{"formula": "Cr3Si11O16Se9", "sg": "R-3m", "xc": "r2SCAN+rVV10", "density [g/cm^3]": 3.46, "decomposition energy ΔE_d (compound minus competing phases) [meV atom⁻¹]": 35, "cohesive energy [eV per atom]": 5.54}
{"formula": "TiIrAl intermetallic", "sg": "I4mm", "xc": "r²SCAN", "elastic stiffness constant C13 [GPa]": 149.1, "elastic stiffness constant C33 [GPa]": 196.9, "elastic stiffness constant C44 [GPa]": 110.4, "Drude ħω_p (rms average over x, y and z) [eV]": 3.359, "Drude ħω_p (ab-plane component) [eV]": 3.045, "bare c-axis plasma frequency ω_p,c [eV]": 3.913}
{"formula": "orthorhombic BaPbO₃", "case": "under biaxial strain of +2.4% in the (001) plane", "xc": "PBE", "theoretical lowest direct bandgap [eV]": 0.324}
{"formula": "CaIn2Sn", "sg": "P4/mmm", "case": "wavelength: 532, thickness: 10", "xc": "PBEsol, for the best-conducting or the mean polarisation", "lowest plasmon energy for the most conductive or the average polarisation [eV]": 11.88}
{"formula": "La₃Sn intermetallic", "sg": "Pm3̄n", "xc": "r2SCAN+rVV10", "cell volume per atom [Å^3/atom]": 33.0, "expt.": "La3Sn (Pm-3m): volume 33.65 Å³/atom (diffraction)"}
{"formula": "NbMo₃ intermetallic", "sg": "P4/mmm", "xc": "PET-OMat-S (machine-learned potential)", "bulk modulus B [GPa]": 231}
{"formula": "BaAlSi (barium aluminum silicide)", "sg": "P6̄m2", "xc": "r2SCAN with the coupling to phonons", "electronic specific heat coefficient γ calculated with r2SCAN [mJ/(mol K²)]": 5.60}
{"formula": "LiCu₂Ge (lithium copper germanide)", "sg": "Fm3̄m", "xc": "LDA", "E_form [eV per atom]": -0.21}
{"formula": "Fe12Sn3Sb", "sg": "P-6m2", "xc": "r²SCAN", "E_form [eV per atom]": 0.07}
{"formula": "NaTaF₆ (sodium tantalum fluoride)", "sg": "R3̄", "case": "(112̄6) face", "xc": "r2SCAN+rVV10", "γ_surf [J/m²]": 0.30}
{"formula": "Cr₃As (chromium arsenide)", "sg": "Pm3̄n", "xc": "PBE", "density [g/cm^3]": 8.02, "decomposition energy ΔE_d (compound minus competing phases) [meV atom⁻¹]": 36, "cohesive energy [eV per atom]": 3.90, "Fermi-level density of states [per eV per atom]": 0.81}
{"formula": "CuZn₂AlS₄ (copper zinc aluminum sulfide)", "sg": "I4̄", "xc": "r²SCAN", "magnetic moment per atom [μB/atom]": 0.00}
{"formula": "Ba₄N₂HCl", "sg": "R3̄m", "xc": "G0W0 with spin-orbit coupling", "theoretical electronic band gap [eV]": 2.08}
{"formula": "Si₇B₆O₂₃", "sg": "Ima2", "xc": "HSE06", "theoretical minimum vertical gap between the valence and conduction bands [eV]": 7.84, "density [g/cm^3]": 1.19}
{"formula": "PbSnF₄ (lead tin fluoride)", "sg": "R3̄m", "xc": "r2SCAN+rVV10", "magnetic moment per atom [μB/atom]": 0.00}
{"formula": "cristobalite-type BPO4", "sg": "I-4", "xc": "PBEsol", "electron effective mass [mₑ]": 0.58}
{"formula": "B2 MgAg", "sg": "Pm-3m", "xc": "PBEsol", "elastic stiffness constant C44 [GPa]": 56.09, "Poisson's ratio from the Hill-averaged bulk and shear moduli": 0.310, "longitudinal wave speed c_L in a polycrystal [km s⁻¹]": 4.316, "v_t (polycrystal) [km s⁻¹]": 2.265, "Debye characteristic temperature from elastic data [K]": 289.6, "expt.": "C44 49.4 GPa (beta', single crystal, 200 K)"}
{"formula": "hexagonal La₂O₃", "sg": "P3̄m1", "case": "uniaxially strained by -2.4% along [0001]", "xc": "PET-MAD-S 1.6 (machine-learned potential)", "average lattice thermal conductivity at 300 K [W/m-K]": 3.996, "κ_lat ⊥ c at 300 K [W/m-K]": 4.064, "κ_ph ∥ c at 300 K [W/m-K]": 3.859, "mean κ_lat of the monoisotopic crystal at T = 300 K [W/m-K]": 3.997}
{"formula": "MnFeNi2", "sg": "P4/mmm", "xc": "MEAM (force field)", "remark": "doubtful: it relaxed to a cell whose proportions differ from the given one's by over 8%", "cell volume per atom [Å^3/atom]": 11.6}
{"formula": "LiHgAs3O6", "sg": "R3", "xc": "PBEsol", "theoretical lowest direct bandgap [eV]": 2.120}
{"formula": "α-HgI₂", "sg": "P4₂/nmc", "case": "freestanding sheet, 3L", "xc": "MACE-MPA-0+D3(BJ) (machine-learned potential)", "cleaving energy [J/m²]": 0.20}
{"formula": "ZrMoC₂ (zirconium molybdenum carbide)", "sg": "P6̄m2", "xc": "PBEsol", "elastic stiffness constant C13 [GPa]": 163.1, "elastic stiffness constant C33 [GPa]": 590.5, "elastic stiffness constant C44 [GPa]": 116.3, "Poisson's ratio from the Hill-averaged bulk and shear moduli": 0.285, "longitudinal wave speed c_L in a polycrystal [km s⁻¹]": 7.905, "v_t (polycrystal) [km s⁻¹]": 4.336}
{"formula": "Mg2AgIn", "sg": "Fm-3m", "xc": "r2SCAN, from the optical spectrum", "Drude plasma frequency [eV]": 7.48}
{"formula": "Tl₂Pd₃AuSe₆ (thallium palladium gold selenide)", "sg": "P3̄m1", "xc": "phonons alone in r2SCAN, at 300 K", "electron mean free path λ at 300 K (r2SCAN) [nm]": 1.0}
{"formula": "Cs₃W₂Cl₉ (cesium tungsten chloride)", "sg": "R3m", "xc": "r2SCAN+U", "largest atomic magnetic moment [Bohr magnetons]": 1.81, "volume magnetization μ_0M [T]": 0.00, "min(E_non-FM) − E_FM [meV per magnetic atom]": -85}
{"formula": "ScInN₂ (scandium indium nitride)", "sg": "P4/mmm", "case": "+1.8% shear, axes [001] and [110]", "xc": "PBEsol", "Hill shear modulus [GPa]": 121.0, "VRH-averaged elastic modulus E [GPa]": 300.9, "strain-induced change in total energy [meV atom⁻¹]": 1.562, "shear component of the stress tensor [GPa]": 2.343, "Poisson's ratio from the Hill-averaged bulk and shear moduli": 0.243}
{"formula": "BiSbSeTe₂", "sg": "R3m", "case": "freestanding sheet, 3L", "xc": "PET-MAD-S 1.6+D3(BJ) (machine-learned potential)", "cleaving energy [J/m²]": 0.36}
{"formula": "zinc-blende AlP", "case": "uniaxially strained by +2% along [111]", "xc": "GFN1-xTB (tight binding)", "strain-induced change in total energy [meV atom⁻¹]": 3.084, "applied uniaxial stress (σ > 0 for tension) [GPa]": 2.290}
{"formula": "CsO₃Cl", "sg": "R3m", "xc": "r²SCAN", "theoretical lowest direct bandgap [eV]": 5.851}
{"formula": "Li₂ZrAs₂ (lithium zirconium arsenide)", "sg": "P3̄m1", "xc": "HSE06", "density [g/cm^3]": 4.59, "decomposition energy ΔE_d (compound minus competing phases) [meV atom⁻¹]": -22}
{"formula": "LiCoO₂ (lithium cobalt oxide)", "sg": "Pmmn", "xc": "HSE06", "theoretical minimum vertical gap between the valence and conduction bands [eV]": 2.94}
{"formula": "PtRh intermetallic", "sg": "I4₁/amd", "xc": "PBEsol", "ρ(300 K) [μΩ cm]": 7.6}